Simulation summary

## GeTe4U [Cmc21]
r2SCAN+rVV10 shifted to the HSE06 gap results
real part of the refractive index for E ∥ a at 589 nm: 3.89
b-axis refractive index at 589 nm: 3.69
RI at 589 nm (along c): 4.57

## Se7Sn5 [C2/m], CB electrons
r2SCAN with spin–orbit coupling results
remark: The undoped crystal's own electrons and holes change the coefficient by 10 μV/K or more up to 10²¹ per cm³ at 300 K, up to 10²¹ at 600 K and up to 10²¹ at 900 K, and the second set's often at heavier doping and lower temperature too. Those values, of which some even have their sign reversed, hang on the overlap, and on giving electrons and holes the same relaxation time. r2SCAN can close a real gap. HSE06 gives these bands no gap
thermopower at 900 K for a doping level of 1e+21 cm⁻³: -19 uV/K

## CuNiO2 [C2/m]
r2SCAN+U results
b-axis electron effective mass: 1.3 mₑ
m_e* at 28° from the ab-plane normal: 6.3 mₑ
effective mass of electrons at an angle of 28° to the crystallographic a axis: 8.4 mₑ

## Cs2KEuF6 [Fm-3m]
r2SCAN results
nearest-neighbour Eu–F distance: 2.22 Å
nearest-neighbour K–F distance: 2.55 Å
nearest-neighbour Cs–F distance: 3.37 Å

## GaScSi2 [P-3m1]
AM05 results
density of states N(E) averaged over approximately E_F ± 0.2 eV: 0.310 states/eV per atom

## Fm-3m Ir(100) on P-4m2 InGaP2(112) [zincblende (110)]
r2SCAN+rVV10 results
remark: this method failed a lab check: work of separation
ideal work of separation (W_sep): 3.96 J/m2

## Ca3Ga4O9 [Cmm2], (1 1 0) slab, terminated by a half layer of O, with Ga beneath, from the bulk band edges
HSE06 results
surface ionisation energy: 7.5 eV

## CeCs3F9K2 [P-3m1]
r2SCAN results
K-site V_zz: -0.43 ×10²¹ V/m²
asymmetry parameter of the electric field gradient at K: 0.00
absolute value of the nuclear quadrupole coupling constant of potassium: 0.630 MHz
highest zero-field quadrupole resonance frequency of the K nuclei: 0.315 MHz
Ce-site V_zz: -7.79 ×10²¹ V/m²
asymmetry parameter of the electric field gradient at Ce: 0.00

## InO6ReSr2 [P21/c]
HSE06 results
high-frequency dielectric constant: 4.52
refractive index n: 2.13
birefringence: 0.044
reflectance in the transparent region below the gap: 0.130
electronic polarizability: 17.0 Å³ per formula unit

## GeP4SiZn2 [I-4], (1 1 0) slab, ZnSiP2-terminated, with ZnGeP2 beneath, from the bulk band edges
HSE06 results
surface ionisation energy: 5.8 eV

## Ca2CuO8Rh3 [Cm]
PBEsol+U results
strongest infrared line wavenumber: 581 1/cm
intensity of the strongest IR band: 1553 km/mol
ΣI_IR: 7860 km/mol
maximum polar LO phonon wavenumber: 640 1/cm

## InNbO6Sr2 [C2/m]
r2SCAN results
formation energy relative to the convex hull: 0.0 meV per atom
cohesive energy (E_coh): 5.84 eV per atom
calculated density: 5.91 g/cc

## aluminium monotelluride [P63/mmc]
r2SCAN+rVV10 results
cell volume per atom: 31 Å³ per atom

## LaAg3Sb2 [I4/mmm]
r2SCAN+rVV10 results
cell volume per atom: 23 Å³ per atom

## silver indium sulfide (110) [I-42d]/zinc tin phosphide (110) [I-42d] interface
r2SCAN+rVV10 results
remark: not checked against measurements
E_v(AgInS2) - E_v(ZnSnP2): -0.36 eV
E_c(AgInS2) - E_c(ZnSnP2): -0.86 eV

## O5SrV2 [Pmmn], at 300 K
r2SCAN+U results
phonon frequency at 50% of cumulative κ_lat (grain size 100 nm): 90 1/cm
phonon frequency at 90% of cumulative κ_lat (grain size 100 nm): 398 1/cm

## B3Ca4KO9 [Ama2]
r2SCAN results
formation energy relative to the convex hull: 0.0 meV per atom
cohesive energy (E_coh): 6.17 eV per atom
calculated density: 3.15 g/cc

## AlDyZn [P-62m]
PBEsol results
cell volume per atom: 20 Å³ per atom

## HfSe8SnTa2 [P2/m], two-dimensional (2D) nanosheet, 1 layer
r2SCAN+D3(BJ) results
cleavage energy E_cl: 0.4 J/m2

## ordered CaSe0.75S0.25 [P2/c]
r2SCAN+rVV10 results
electron DOS mass m_de: 1.0 mₑ
300 K effective density of conduction-band states N_C: 2.6e+19 cm^-3
energy separation between the two lowest conduction bands: 0.00 eV
hole effective mass: 0.79 mₑ
valence band DOS mass: 1.2 mₑ
VB effective density of states at 300 K: 3.1e+19 cm^-3

## half-Heusler AuScSn [F-43m]
r2SCAN results
formation energy relative to the convex hull: 0.0 meV per atom
cohesive energy (E_coh): 4.42 eV per atom
calculated density: 8.87 g/cc
energy of formation including the spin-orbit interaction: -0.883 eV per atom

## Cs2O14Pu3Te2 [P-1]
r2SCAN+U results
VBM offset between the two spin channels: 0.35 eV
opposite-spin conduction band edge above the CBM: 0.41 eV

## Br6Na5Tl [C2/m]
r2SCAN+rVV10 results
average net Bader charge per Na atom: 0.88 e
average net Bader charge per Tl atom: 0.64 e
average net Bader charge per Br atom: -0.84 e

## FeSn2Y [P-1]
r2SCAN results
per-atom electron population of the occupied Sn(5p) states: 2.9
DOS-weighted average of E − E_F over occupied Sn 5p states: -2.91 eV

## cubic perovskite strontium hafnium oxide, p-type carriers
HSE06 with spin–orbit coupling results
maximum S²σ/τ at 300 K: 33 ×10¹⁰ W/(m K² s)
maximum S²σ/τ at 600 K: 69 ×10¹⁰ W/(m K² s)
maximum S²σ/τ at 900 K: 99 ×10¹⁰ W/(m K² s)

## Pd2SnSr2 [C2/c]
r2SCAN results
ε_2 at 0.5 eV excluding the intraband (Drude) term: 53
ε_2 at 0.75 eV excluding the intraband (Drude) term: 27
ε_2 at 1 eV excluding the intraband (Drude) term: 21
ε_2 at 1.25 eV excluding the intraband (Drude) term: 24
ε_2 at 1.5 eV excluding the intraband (Drude) term: 18
ε_2 at 2 eV excluding the intraband (Drude) term: 14

## Be2CdHgSe4 [I-4]
r2SCAN results
computed band gap: 1.7 eV

## Ga2La [P6/mmm], +1% uniaxial strain along [1-100]
r2SCAN results
cell volume per atom: 24 Å³ per atom
expt.: unstrained Ga2La (P6/mmm): volume = 23.72 Å³/atom (293 K, diffraction)

## PPd5Tl [P4/mmm]
r2SCAN results
ε_2 at 0.5 eV excluding the intraband (Drude) term: 25
ε_2 at 0.75 eV excluding the intraband (Drude) term: 50
ε_2 at 1 eV excluding the intraband (Drude) term: 57
ε_2 at 1.25 eV excluding the intraband (Drude) term: 43
ε_2 at 1.5 eV excluding the intraband (Drude) term: 35
ε_2 at 2 eV excluding the intraband (Drude) term: 23

## Au2Sr [P6/mmm]
WC results
density of states N(E) averaged over approximately E_F ± 0.2 eV: 0.315 states/eV per atom
average v_F: 8.030 10⁵ m/s

## GaMgO4Rh [P4122]
r2SCAN results
formation energy relative to the convex hull: 9 meV per atom
cohesive energy (E_coh): 5.00 eV per atom
calculated density: 5.76 g/cc

## cristobalite-type BPO4 [I-4], holes
HSE06 with spin–orbit coupling results
thermopower at 600 K for a doping level of 1e+18 cm⁻³: 888 uV/K
thermopower at 600 K for a doping level of 1e+19 cm⁻³: 690 uV/K
thermopower at 600 K for a doping level of 1e+20 cm⁻³: 492 uV/K
thermopower at 600 K for a doping level of 1e+21 cm⁻³: 294 uV/K